Simulation summary

Within MACE-MPA-0 (machine-learned potential), monoclinic Ba₅YC₆ (C2/m) (at 3 GPa) is found to have a volume of 23.0 Å³/atom.
Within r2SCAN meta-GGA, rhombohedral Mg₃Hg (R32) is found to have a volume of 21.6 Å³/atom. In the lab, it shows a volume of 21.68 Å³/atom (diffraction).
cubic HoIr (Pm-3m) was studied in r2SCAN+D3, where its volume equals 19.1 Å³/atom. As measured, it has a volume of 19.36 Å³/atom (diffraction).
cubic WRuGe₂ (Fm-3m) was studied in GGA-PBEsol, where its volume equals 14.3 Å³/atom.
cubic BaCaMgGa (F-43m) was studied in r2SCAN meta-GGA, where its volume equals 32.1 Å³/atom.
Within DFT-LDA, orthorhombic BeCd₃Se₂Te₂ (Cmm2) is found to have a volume of 26.9 Å³/atom.
orthorhombic Ti₂W₂CN (Imm2) was studied in r2SCAN+SOC, where its volume equals 12.3 Å³/atom.
Within PET-OMat-S (machine-learned potential), orthorhombic Ag₂ZnSiS₂Se₂ (Fmm2) is found to have a volume of 23.1 Å³/atom.
rhombohedral Mg₄VO₅ (R-3m) was studied in r2SCAN meta-GGA, where its volume equals 9.4 Å³/atom.
tetragonal Co₄Rh (I4/m) was studied in r2SCAN meta-GGA, where its volume equals 11.7 Å³/atom.
vivianite-type Mg₃(PO₄)₂·8H₂O was studied in r2SCAN+rVV10, where its volume equals 7.8 Å³/atom.
Within r2SCAN meta-GGA, hexagonal Mg₆GaGe₂ (P-62m) is found to have a volume of 19.9 Å³/atom.
Within r2SCAN+U, rhombohedral NiPuF₆ (R-3) is found to have a volume of 14.7 Å³/atom.
Within r2SCAN meta-GGA, tetragonal TiFeCo₂ (P4/mmm) is found to have a volume of 12.3 Å³/atom.
Within r2SCAN meta-GGA, monoclinic Hf₄Co₃Au (Pm) is found to have a volume of 16.7 Å³/atom.
Within r2SCAN meta-GGA, triclinic B₂O₂S (P1) is found to have a volume of 16.9 Å³/atom.